DFT results

Ca₂Fe(BO₃)₂ (P1̄) | DFT-HSE06 | theoretical energy gap 3.9 eV
Li₂Ag₄PbBr₈ (C2/m) | DFT-HSE06 | theoretical energy gap 2.5 eV
h-HfRuP | PBEsol+DMFT | theoretical energy gap 0.0 eV; vs experiment: band gap 0 eV (hexagonal Fe2P type, a metal, no gap)
Rh₂In₂Sn (P4/mbm) | DFT-HSE06 | theoretical energy gap 0.0 eV
RuAs3O9 (P-1) | DFT-r2SCAN | theoretical energy gap 0.8 eV
TiHfMoSi₆ (P2) | DFT-HSE06 | theoretical energy gap 0.0 eV
Cd₃MgS₂Te₂ (R3m) | MS0 | theoretical energy gap 0.5 eV
CsCl-type TlBr (Pm3̄m) | DFT-HSE06 | theoretical energy gap 2.7 eV; vs experiment: band gap 2.68 eV
Fr2KGdI6 (Fm-3m) | r2SCAN+rVV10 | theoretical energy gap 2.8 eV
Si2CGe (Pmm2) | optPBE-vdW | theoretical energy gap 0.0 eV
MoTe6O6F30 (P-1) | DFT-HSE06 | theoretical energy gap 4.3 eV
Sc5ZrRh4 (P4/mmm), (110) surface, 6.8 Å film | DFT-HSE06 | theoretical energy gap 0.0 eV
Ti₂Mo₂S₅Te₃ (P3m1) | HSE06+D3(BJ) | theoretical energy gap 0.0 eV
CrN (Immm) | DFT-HSE06 | theoretical energy gap 1.5 eV
Na₈Si₇O₁₈ (R3̄c) | DFT-HSE06 | theoretical energy gap 6.5 eV
Bi₁₅Po₂O₁₆Cl₁₅ (P4mm) | r2SCAN+rVV10 | theoretical energy gap 1.6 eV
delafossite CuInO₂ (R3̄m) | DFT-HSE06 | theoretical energy gap 1.7 eV
Cs₂CeAs₂O₆ (C2/m) | DFT-HSE06 | theoretical energy gap 2.5 eV
KBrF₂ (P6₃/mmc), at the lattice parameters of RbBrF₂ | DFT-HSE06 | theoretical energy gap 4.5 eV
ordered Mg₀.₅Zn₀.₅Se (R3m) | DFT-HSE06 | theoretical energy gap 2.8 eV
Sr₂Pd₇ (R3̄m) | DFT-r2SCAN | theoretical energy gap 0.0 eV
Cs₂FeO₄ (Pnma) | DFT-HSE06 | theoretical energy gap 3.5 eV
Ag2HgSiSe4 (I-4) | DFT-HSE06 | theoretical energy gap 1.3 eV
Rh₅IrAl₆ (Cmmm) | DFT-r2SCAN | theoretical energy gap 0.0 eV
In₂CuGa₃O₆ (C2/m), biaxial ε∥ = +1.5%, (001) plane | DFT-HSE06 | theoretical energy gap 0.0 eV
brownmillerite Ca₂Al₂O₅ | DFT-HSE06 | theoretical energy gap 5.3 eV
NdBi₂O₄I (P4/mmm) | DFT-HSE06 (remark: 4f levels left out) | theoretical energy gap 2.0 eV
MgSe₀.₆₂₂S₀.₃₇₈ (F4̄3m), random solid solution | DFT-HSE06 | theoretical energy gap 3.9 eV
TlIn₂PaCl₈ (P2/m) | DFT-HSE06 | theoretical energy gap 1.8 eV
Y₃ScZn₈ (R3m) | DFT-r2SCAN | theoretical energy gap 0.0 eV
MgCdS2 (C2/m) | PBEsol+D3(BJ) | theoretical energy gap 1.3 eV
Nb₅Mo₃(110) surface (P4/mmm), 11.3 Å thick film | DFT-r2SCAN | theoretical energy gap 0.0 eV